Computed values

sillenite-type TiBi$_{12}$O$_{20}$
functional: DFT (r2SCAN)
remark: signs depend on the cell's orientation
electrons' part of the Pockels coefficient (r41): 0.65 pm/V

MnTiO3 (C2/m)
functional: r²SCAN+U
electrons per atom (filled shells, Mn 3d): 5.1
band centre from the valence band top (filled shells, Mn 3d): -2.32 eV
electrons per atom (filled shells, Ti 3d): 2.0
band centre from the valence band top (filled shells, Ti 3d): -3.90 eV
electrons per atom (filled shells, O 2p): 5.0
band centre from the valence band top (filled shells, O 2p): -3.35 eV

ordered In₀.₅Al₀.₂₅Ga₀.₂₅Se (I-42m, No. 121)
functional: PET-MAD-S 1.6 (machine-learned potential)
energy of formation: -0.69 eV per atom

trigonal Ga$_{2}$V$_{4}$CN (P$\bar{3}$m1)
functional: DFT (r2SCAN)
energy of formation: -0.72 eV per atom

hexagonal ZnHf$_{4}$C$_{2}$S (P$\bar{6}$m2)
functional: DFT (r2SCAN)
reflectance (450 nm): 39 %
reflectance (550 nm): 41 %
reflectance (633 nm): 50 %
reflectance (650 nm): 50 %

cubic IrNb$_{6}$Ta (Pm$\bar{3}$)
functional: DFT (r2SCAN)
states at the Fermi level: 1.00 per eV per atom

tetragonal AlNi$_{6}$V (P4/mmm)
functional: DFT (r2SCAN)
states at the Fermi level per eV per atom of its element (V 3d): 0.17
states at the Fermi level per eV per atom of its element (Ni 3d): 0.13
states at the Fermi level per eV per atom of its element (Al 3p): 0.15

orthorhombic Fe$_{2}$Sc$_{7}$Se$_{2}$ (Imm2)
functional: DFT (r2SCAN)
mean Bader basin volume (Sc): 13.7 Å³
mean Bader basin volume (Fe): 32.6 Å³
mean Bader basin volume (Se): 29.5 Å³

hexagonal CuSCN (P6$_{3}$mc), electron carriers
functional: HSE06 with spin–orbit coupling
Seebeck coefficient at 600 K (doping 1e+18 per cm³): -717 μV/K
Seebeck coefficient at 600 K (doping 1e+19 per cm³): -519 μV/K
Seebeck coefficient at 600 K (doping 1e+20 per cm³): -322 μV/K
Seebeck coefficient at 600 K (doping 1e+21 per cm³): -136 μV/K

monoclinic Ga$_{2}$RhLa (P2$_{1}$/m)
functional: DFT (r2SCAN)
mean Bader charge (La): 1.42 e
mean Bader charge (Rh): -1.19 e
mean Bader charge (Ga): -0.11 e

SnF4 (I4/mmm)
functional: DFT (r2SCAN)
energy of formation: -2.63 eV per atom
experiment: formation enthalpy -1171 kJ/mol

trigonal Bi$_{3}$Pt$_{2}$La$_{5}$Sb$_{2}$ (P$\bar{3}$m1)
functional: r²SCAN+D4
computed band gap: 0.00 eV

orthorhombic Sr$_{3}$Fe$_{2}$CmO$_{8}$ (Amm2)
functional: r²SCAN+U
energy above hull: 18 meV/atom
density: 6.73 g/cm³
net moment: 0.00 μB per formula unit
formation energy with spin-orbit coupling: -2.656 eV/atom

trigonal NbSr (P$\bar{3}$m1)
functional: DFT (r2SCAN)
volume: 39.3 Å³ per atom

tetragonal RhYSb$_{2}$ (P4/nmm)
functional: DFT (r2SCAN)
resistivity times mean free path along worst axis: 31.5 ×10⁻¹⁶ Ω m²
spin polarisation of current: 20 %

monoclinic FeCsF$_{3}$ (C2/c)
functional: hybrid DFT (HSE06)
sizes of the largest moments within atomic spheres (Fe): 3.47 μB

orthorhombic Dy$_{3}$NSe$_{3}$ (Pnma)
functional: DFT (r2SCAN)
hole mass (along c): 0.59 m_e
hole mass (along a): 1.1 m_e
hole mass (along b): 1.6 m_e

glassy silicon aluminum yttrium oxynitride (Si$_{0.81}$Al$_{0.12}$Y$_{0.07}$O$_{0.487}$N$_{0.945}$)
functional: r²SCAN+rVV10
remark: a learned potential made the glass
density: 3.09 g/cm³

CoP2O6 (C2/c)
functional: r²SCAN+U and HSE06
electronic permittivity: 2.67
ionic permittivity: 3.11
refractive index: 1.63
birefringence: 0.019
reflectance below the gap: 0.058
electronic polarisability: 9.16 Å³ per formula unit

tetragonal RhRuSrAs$_{2}$ (I$\bar{4}$m2)
functional: DFT (r2SCAN)
shear modulus: 38.3 GPa
Young's modulus: 100 GPa
Poisson ratio: 0.31
density: 7.31 g/cm³
hydrostatic bulk modulus: 81.5 GPa
universal anisotropy index: 2.4

triclinic OsNiBi$_{2}$O$_{8}$ (P$\bar{1}$)
functional: r²SCAN+U
volume: 14.3 Å³ per atom

tetragonal LaBa$_{4}$O$_{5}$ (I4)
functional: r²SCAN, with independent particles
film's extinction coefficient k at 365 nm: 0.04
film's refractive index n at 365 nm: 1.97

trigonal MnRa$_{2}$F$_{6}$ (P$\bar{3}$m1), neutral H interstitial (H$_\text{i}$), 27-atom supercell, elemental reference states
functional: hybrid DFT (HSE06)
remark: doubtful: it includes the strain energy of another functional's geometry
defect formation energy: 2.83 eV

rhombohedral HfNp$_{3}$K$_{4}$S$_{8}$ (R$\bar{3}$m)
functional: r²SCAN+rVV10
states at Fermi level with spin-orbit coupling: 0.17 per eV per atom

(2 1 1)-oriented tetragonal BeLa$_{3}$CN$_{2}$ surface (P4/mmm)
functional: DFT (r2SCAN)
surface energy: 0.93 J/m²

geikielite (TiMgO$_{3}$), (10$\bar{1}$1) facet, t$_{film}$ = 16.7 Å
functional: TASK
surface electron affinity: 1.91 eV

In3SbTe2 (P-3m1)
functional: optB86b-vdW
volume: 29.5 Å³ per atom

monoclinic BiCuBaSe$_{3}$ (P2$_{1}$/m)
functional: hybrid DFT (HSE06)
energy of formation: -1.03 eV per atom

monoclinic AlCuSrS$_{3}$ (P2$_{1}$/m)
functional: DFT (r2SCAN)
gap slope with pressure: -4.4 meV/GPa
computed gap slope with log volume: 0.29 eV
computed least direct gap slope with log volume: 0.29 eV
hydrostatic bulk modulus: 64.6 GPa

monoclinic Ga$_{2}$O$_{3}$, O-S pair (O$_\text{i}$–S$_\text{O}$)
functional: hybrid DFT (HSE06)
remark: S_O–O_i(+4) can rearrange into a lower defect; S_O–O_i(+4) may not be converged; the host may rearrange around S_O–O_i(+4); shallow levels aren't counted
highest stable charge: 4 e

Hf2TiN2 (R-3m)
functional: anisotropic Eliashberg theory in r²SCAN
superconducting temperature by anisotropic Eliashberg theory in r2SCAN: 0.0 K

monoclinic ZrPu$_{3}$Rb$_{2}$O$_{12}$ (Cm)
functional: DFT (r2SCAN)
nearest neighbours (Pu–O): 1.95 Å
nearest neighbours (Zr–O): 2.04 Å
nearest neighbours (Rb–O): 3.09 Å